First-principles data

crystal & space group & theory & remark & result & experimental value \\
\hline
tetragonal Fe$_2$V$_4$O$_{13}$ & P4/mmm & r2SCAN+U & - & largest atomic moment 3.66 μB; magnetisation 0.00 T; lead of parallel spins over the best other order -197 meV per magnetic atom & - \\
tetragonal GdIr$_6$SnB$_2$ & P4/mmm & PBE & - & largest atomic moment 6.94 μB; magnetisation 0.00 T; size of the spin polarisation at Fermi level 0.0 %; lead of parallel spins over the best other order -1 meV per magnetic atom & - \\
monoclinic VSeS & P2$_1$/m & r2SCAN & - & largest atomic moment 1.13 μB; magnetisation 0.22 T; size of the spin polarisation at Fermi level 61 %; lead of parallel spins over the best other order 7 meV per magnetic atom & - \\
monoclinic KFeCrO$_4$ & Cc & r2SCAN+U & - & largest atomic moment 3.69 μB; magnetisation 0.31 T; lead of parallel spins over the best other order -181 meV per magnetic atom & - \\
Be2UN2 & P-3m1 & r2SCAN & the magnetic order is undecided & largest atomic moment 1.58 μB; magnetisation 0.48 T; size of the spin polarisation at Fermi level 20 %; lead of parallel spins over the best other order 1 meV per magnetic atom & - \\
monoclinic Gd$_2$MgMnO$_6$ & P2$_1$/c & PBE & - & largest atomic moment 6.79 μB; magnetisation 0.00 T; lead of parallel spins over the best other order -9 meV per magnetic atom & - \\
monoclinic CoFeO(PO$_4$) & C2/c & r2SCAN & - & largest atomic moment 3.82 μB; magnetisation 0.00 T; lead of parallel spins over the best other order -99 meV per magnetic atom & - \\
Na2RuTaO6 & P21/m & r2SCAN & - & largest atomic moment 1.40 μB; magnetisation 0.00 T; lead of parallel spins over the best other order -167 meV per magnetic atom & - \\
monoclinic CoV$_2$O$_6$ & C2/c & r2SCAN+U & the magnetic order is undecided & largest atomic moment 2.58 μB; magnetisation 0.29 T; lead of parallel spins over the best other order 0.0 meV per magnetic atom & CoV2O6 (C2/m): ordered moment = 4.77 μB (for Co, 4 K, neutron powder diffraction); CoV2O6 (P-1): saturation moment per atom = 0.3556 μB (single crystal, in a saturating field, magnetisation) \\
ScTiFe4 & F-43m & r2SCAN & - & largest atomic moment 2.55 μB; magnetisation 0.95 T; size of the spin polarisation at Fermi level 24 % & - \\
orthorhombic CsNiSb & Pnma & r2SCAN & - & largest atomic moment 0.44 μB; magnetisation 0.00 T; size of the spin polarisation at Fermi level 0.0 %; lead of parallel spins over the best other order -2 meV per magnetic atom & - \\
Li10Ni27Sn3O40 & P1 & r2SCAN+U & the magnetic order is undecided & largest atomic moment 1.71 μB & - \\
cubic Mn$_3$CuC & Pm$\bar{3}$m & r2SCAN & - & largest atomic moment 3.10 μB; magnetisation 0.00 T; size of the spin polarisation at Fermi level 0.0 %; lead of parallel spins over the best other order -5 meV per magnetic atom & - \\
tetragonal Li$_2$CoMnS$_4$ & I$\bar{4}$ & r2SCAN & - & largest atomic moment 3.33 μB; magnetisation 0.00 T; size of the spin polarisation at Fermi level 100 %; lead of parallel spins over the best other order -226.8 meV per magnetic atom & - \\
rhombohedral Ti$_5$OsSb & R3m & r2SCAN & the magnetic order is undecided & largest atomic moment 0.98 μB; magnetisation 0.00 T; size of the spin polarisation at Fermi level 0.0 % & - \\
half-Heusler MnPdTe & - & r2SCAN+rVV10 & - & largest atomic moment 4.34 μB; magnetisation 0.00 T; size of the spin polarisation at Fermi level 0.0 %; lead of parallel spins over the best other order -16 meV per magnetic atom & - \\
rhombohedral Ba$_2$Bi & R$\bar{3}$m & r2SCAN & - & largest atomic moment 0.06 μB; magnetisation 0.06 T; size of the spin polarisation at Fermi level 61 %; lead of parallel spins over the best other order 22 meV per magnetic atom & - \\
tetragonal TaMn & P4/nmm & r2SCAN & - & largest atomic moment 3.23 μB; magnetisation 0.00 T; size of the spin polarisation at Fermi level 0.0 %; lead of parallel spins over the best other order -23 meV per magnetic atom & - \\
tetragonal La$_{12}$Ni$_2$Pb$_3$ & I4/mmm & r2SCAN & - & largest atomic moment 0.14 μB; magnetisation 0.06 T; size of the spin polarisation at Fermi level 31 %; lead of parallel spins over the best other order 7 meV per magnetic atom & - \\
rhombohedral Rb$_4$NiO$_3$ & R3 & r2SCAN & - & largest atomic moment 1.38 μB; magnetisation 0.13 T; lead of parallel spins over the best other order 1 meV per magnetic atom & - \\
rhombohedral Co$_6$Zn & R$\bar{3}$ & r2SCAN & - & largest atomic moment 1.89 μB; magnetisation 1.59 T; size of the spin polarisation at Fermi level 66 % & - \\
rhombohedral Cr$_2$S$_{15}$ & R3 & PBE & - & largest atomic moment 2.42 μB; magnetisation 0.00 T; lead of parallel spins over the best other order -41 meV per magnetic atom & - \\
rhombohedral Cd$_2$Ni$_3$F$_{15}$ & R3 & r2SCAN+U & - & largest atomic moment 2.15 μB; magnetisation 0.14 T & - \\
WPO4 & Amm2 & r2SCAN & - & largest atomic moment 0.85 μB; magnetisation 0.00 T; lead of parallel spins over the best other order -83 meV per magnetic atom & - \\